crystal	space group	experiment	functional	remark	result
CsGd(SO₄)₂	R32, No. 155	-	r2SCAN	-	calculated direct gap Eg^dir 4.44 eV
CaMg2Sb2	P-3m1	-	HSE06	-	calculated direct gap Eg^dir 2.08 eV; calculated band gap with SOC 1.17 eV
Na₂PdP₂O₇	C2/c, No. 15	-	HSE06	-	calculated direct gap Eg^dir 3.74 eV; calculated band gap with SOC 3.65 eV
C₃₄H₂₈N₄	C2/m, No. 12	-	HSE06	-	calculated direct gap Eg^dir 1.60 eV; calculated band gap with SOC 1.60 eV
SrZnOS	Pbca, No. 61	-	HSE06	-	calculated direct gap Eg^dir 3.78 eV; calculated band gap with SOC 3.77 eV
Rb6AmO6	R-3	-	HSE06	-	calculated direct gap Eg^dir 2.14 eV
Fr₂RuBr₆	Fm3̄m, No. 225	-	HSE06	-	calculated direct gap Eg^dir 1.40 eV
Li₂SrPbBr₆	R3, No. 146	-	HSE06	-	calculated direct gap Eg^dir 4.52 eV; calculated band gap with SOC 3.77 eV; calculated lowest direct bandgap including spin-orbit interaction 3.95 eV
RbTmMgTe₃	Cmcm, No. 63	-	HSE06	4f levels left out	calculated direct gap Eg^dir 2.47 eV; calculated band gap with SOC 2.12 eV; calculated lowest direct bandgap including spin-orbit interaction 2.21 eV
Rb₃KCdCl₆	R3̄c, No. 167	-	HSE06	-	calculated direct gap Eg^dir 5.65 eV; calculated band gap with SOC 5.54 eV
Cs2RbBr3	P-3m1	-	r2SCAN+rVV10	-	calculated direct gap Eg^dir 4.85 eV
CsTlCu₂Ge₂Se₆	P4cc, No. 103	-	HSE06	-	calculated direct gap Eg^dir 2.26 eV; D_calc 4.99 g/cm³; E_hull (compound itself excluded from the hull) 43 meV per atom
C₆H₆CuN₂O₄	C2/c, No. 15	-	HSE06	-	calculated direct gap Eg^dir 4.14 eV
CeClF₃	C2/m, No. 12	-	HSE06	-	calculated direct gap Eg^dir 2.44 eV; calculated band gap with SOC 2.36 eV
thenardite-type Cd₂SiO₄	-	-	GW (G0W0@r2SCAN)	-	calculated direct gap Eg^dir 3.94 eV; quasiparticle weight at the valence band maximum 0.78; CBM quasiparticle weight Z 0.84; calculated band gap with SOC 3.80 eV; calculated lowest direct bandgap including spin-orbit interaction 3.94 eV
ZnAl4As4Se	R3m	-	HSE06	-	calculated direct gap Eg^dir 2.53 eV
orthorhombic LiGaSe₂	-	band gap 3.34 eV (single crystal, 298 K)	r2SCAN	-	calculated direct gap Eg^dir 2.69 eV
Ca₂SiS₄	Pnma, No. 62	-	HSE06	-	calculated direct gap Eg^dir 4.25 eV
KNaZnO₂	C2/c, No. 15	-	HSE06	-	calculated direct gap Eg^dir 3.45 eV; calculated band gap with SOC 3.45 eV
ErAgS₂	I4₁md, No. 109	-	HSE06+D3	4f levels left out	calculated direct gap Eg^dir 3.35 eV
Ba₂SiSe₄	P2₁/c, No. 14	-	HSE06	-	calculated direct gap Eg^dir 3.14 eV; calculated band gap with SOC 3.09 eV
RbLiTeI₆	P312, No. 149	-	HSE06	-	calculated direct gap Eg^dir 2.54 eV; calculated band gap with SOC 2.05 eV; calculated lowest direct bandgap including spin-orbit interaction 2.07 eV
Zr₂(AsO₄)₂(SO₄)	Cc, No. 9	-	HSE06	-	calculated direct gap Eg^dir 6.51 eV; calculated band gap with SOC 6.48 eV
AgCuIn₂Se₄	I4̄, No. 82	AgCuIn2Se4 (alloy, I-42d): band gap 1.14 eV (film, optical absorption)	HSE06	-	calculated direct gap Eg^dir 0.82 eV; calculated band gap with SOC 0.74 eV; calculated lowest direct bandgap including spin-orbit interaction 0.74 eV
K₃NiF₆	I4/m, No. 87	-	HSE06	-	calculated direct gap Eg^dir 3.35 eV
K₂UO₂Br₄	C2/m, No. 12	-	HSE06	-	calculated direct gap Eg^dir 3.49 eV; calculated band gap with SOC 3.17 eV; calculated lowest direct bandgap including spin-orbit interaction 3.22 eV
Ag2PdF4	P21/c	-	HSE06	-	calculated direct gap Eg^dir 3.01 eV; calculated band gap with SOC 2.85 eV
BeThN₂	Cmcm, No. 63	-	HSE06	-	calculated direct gap Eg^dir 1.05 eV; calculated band gap with SOC 0.54 eV; calculated lowest direct bandgap including spin-orbit interaction 1.03 eV
Ba2AlTeO6	R-3m	-	HSE06	-	calculated direct gap Eg^dir 4.06 eV; calculated band gap with SOC 3.58 eV; calculated lowest direct bandgap including spin-orbit interaction 4.03 eV
KOsBr₆	C2/c, No. 15	-	HSE06	-	calculated direct gap Eg^dir 1.63 eV
Ba₃AlN₃	P6₃/m, No. 176	-	HSE06	-	calculated direct gap Eg^dir 1.25 eV; calculated band gap with SOC 1.09 eV; D_calc 4.81 g/cm³; E_hull (compound itself excluded from the hull) 88 meV per atom
SrSnN₂	I4̄2d, No. 122	-	r2SCAN	-	calculated direct gap Eg^dir 1.59 eV; calculated band gap with SOC 1.59 eV